We ran r²SCAN on Rb2SiO3 (space group P21/c) and found that its mean electron mass is 0.48 electron masses. When Hf1 N2 Zn1 (space group P3m1) is calculated with r²SCAN+U, scaled to measurement, the energy of Mn²⁺'s emission from r2SCAN+U is 1.97 eV. We ran r²SCAN on beta-NaGaO2 and found that its elastic constant (C11) is 119 GPa, its elastic constant (C12) is 86.4 GPa, its elastic constant (C13) is 38.7 GPa, its elastic constant (C22) is 139 GPa, its elastic constant (C23) is 71.2 GPa and its elastic constant (C33) is 119 GPa. When Al1 Ga2 O7 P1 (space group Cm) is calculated with r²SCAN+D3(BJ), the mean electronic relative permittivity is 3.056 and the long-wavelength refractive index (mean over directions) is 1.748. We ran r²SCAN with HSE06 band edges on a magnesium-for-lithium substitution in Cs1 Li1 O4 S1 (space group Pnma) (remark: The perfect crystal gains by a distortion that a defect or a carrier set off in another calculation, so it is probably unstable at 0 K, and these numbers are for the undistorted form) and found that its transition level above valence band (+1/0) is 6.23 eV, its transition level below conduction band (+1/0) is 0.89 eV, its transition level above valence band (0/-1) is 7.08 eV and its transition level below conduction band (0/-1) is 0.05 eV. When tetragonal NbP (001) on a D8m W5Si3 (110) substrate is calculated with r²SCAN+rVV10, the shortest distance across is 2.63 Å. When Ag2 Br9 K3 Ni1 (space group P21/m) is calculated with r²SCAN+U+rVV10, the states at the Fermi level is 0.22 per eV per atom. When Ca1 Sb2 Sr2 (space group P-3m1) is calculated with PET-OMAD-S (machine-learned potential), the lowest optical phonon at the zone centre (negative if imaginary) is 67.61 cm⁻¹. We ran PET-OMat-S (machine-learned potential) on C2 Hf3 N3 Ti2 (space group Imm2) and found that its energy of formation is -1.5 eV per atom. We ran r²SCAN on Al1 Mn1 Pt2 (space group P4/mmm) and found that its permittivity at 633 nm (ε1) is -0.20 and its permittivity at 633 nm (ε2) is 17. We ran r²SCAN on La5Au4Zn (space group P4/mmm) and found that its mean Bader basin volume (La) is 23.3 Å³, its mean Bader basin volume (Au) is 31.1 Å³ and its mean Bader basin volume (Zn) is 26.7 Å³. We ran r²SCAN on Ca1 Mn1 Sb2 (space group P4/nmm) (under biaxial strain of +3% in the (001) plane) and found that its net moment is 0.0 μB per atom. We ran DD-RSH-CAM on the sulfur vacancy in Ho3 S6 Tb1 (space group P21/m) (on the 2e position, fractional coordinates 0.11, 0.25, 0.96) (remark: further charges may be stable; 4f levels left out) and found that its transition level above valence band (+2/+1) is 2.04 eV, its transition level below conduction band (+2/+1) is 0.15 eV, its transition level above valence band (+1/0) is 2.16 eV and its transition level below conduction band (+1/0) is 0.04 eV. When pyrochroite Mn(OH)2 (space group P-3m1) is calculated with r²SCAN, the volume is 9 Å³ per atom. Experiment gives it a volume of 8.20 Å³/atom (300 K, diffraction). When Ti1 V4 W1 (space group F-43m) is calculated with HSE (remark: without LO-TO splitting), the top optical phonon is 356 cm⁻¹. When CH8GaN (space group C2/c) is calculated with r²SCAN+rVV10, the electron mass (at 17° from the normal to the bc plane) is 0.75 m_e, the electron mass (along b) is 1.1 m_e and the electron mass (at 17° from c) is 1.2 m_e. We ran r²SCAN on the (110) face of Ni3 Se2 Te2 V1 (space group Cmm2) (terminated by Ni over Te) and found that its work function is 4.8 eV. When Ac1 Cd1 O1 P1 (space group P4/nmm) is calculated with r²SCAN, the field gradient Vzz (O) is 0.29 ×10²¹ V/m², the field gradient's asymmetry (O) is 0.00, the quadrupole coupling size (O) is 0.182 MHz and the highest NQR line (O) is 0.055 MHz. We ran r²SCAN+U on Mn1 O6 Pd1 Te1 (space group P-31c) and found that its bulk modulus is 130 GPa. We ran AM05 on the (010) surface of BaScCuSe3 (space group P21/m) (8.0 Å film) and found that its surface electron affinity is 2.9 eV. We ran r²SCAN on Ce2 Mg1 N2 Se2 (space group C2/m) and found that its field gradient Vzz (Ce) is 21.4 ×10²¹ V/m², its field gradient's asymmetry (Ce) is 0.67, its field gradient Vzz (Mg) is -3.74 ×10²¹ V/m², its field gradient's asymmetry (Mg) is 0.01, its quadrupole coupling size (Mg) is 18.0 MHz and its highest NQR line (Mg) is 5.40 MHz. We ran PBEsol+U on Ca4RhO6 (space group R-3c) and found that its strongest infrared line is 495 cm-1, its strongest infrared line's intensity is 1845 km/mol, its total infrared intensity is 8600 km/mol and its highest polar longitudinal frequency is 598 cm-1. We ran r²SCAN on Pu1 S1 Se1 (space group P21/c) and found that its states at the Fermi level is 0.64 per eV per atom. We ran r²SCAN+rVV10 on Au1 Rb1 S1 (space group Cmcm) and found that its electron density of states mass is 0.78 m_e, its effective density of conduction states at 300 K is 1.7e+19 per cm³, its distance to the next conduction band is 0.14 eV, its hole mass is 1.1 m_e, its hole density of states mass is 1.2 m_e and its effective density of valence states at 300 K is 3.5e+19 per cm³.